DFT results

* Mo2As2P [Cm]: rMS-RPBEl DOS within ~0.2 eV of EF 0.269 states/eV per atom
* Pd2Au8Zn [No. 12]: r²SCAN Re εr at 633 nm wavelength -8.5, optical dielectric constant (imaginary part, 633 nm) 13
* LiTl2NpCl6 [P21/c]: r2SCAN+U Np local moment 3.69 Bohr magnetons
* Co2VGa [No. 225]: r²SCAN ΔHf -0.32 eV atom⁻¹; vs lab value: formation enthalpy = -113 kJ/mol (at 298 K, by direct synthesis calorimetry)
* ThCoSn(11-21) [No. 189], outermost layer CoSn, subsurface Th and, on the other side, outermost layer 2 Co, subsurface 2 Th: r²SCAN γ_avg 1.20 J m-2, mean surface stress (fxx + fyy)/2 (tension positive) 1.7 N/m
* ThTa2O7 [No. 12], electron carriers: r2SCAN + SOC S at carrier concentration 1e+18 cm⁻³ and T = 900 K -670 μV/K, S at carrier concentration 1e+19 cm⁻³ and T = 900 K -472 μV/K, S at carrier concentration 1e+20 cm⁻³ and T = 900 K -274 μV/K, S at carrier concentration 1e+21 cm⁻³ and T = 900 K -91 μV/K
* MoAl3 [No. 12]: r²SCAN imaginary dielectric function ε2 (interband only) at 3 eV 23, imaginary dielectric function ε2 (interband only) at 5 eV 17
* Ge4H11NO2Te [No. 31]: r2SCAN+D3(BJ) me* 1.08 m₀